DFT results

compound; symmetry; theory; result; experiment
potassium disulfide; P-62m; r2SCAN+rVV10; ΔE_f -1.12 eV atom⁻¹; formation enthalpy -432 kJ/mol (powder, 298.15 K, National Bureau of Standards selected value from evaluated thermochemical measurements)
intermetallic ReGa4; Im-3m; r²SCAN; total magnetic moment per atom 0.00 μ_B/atom; -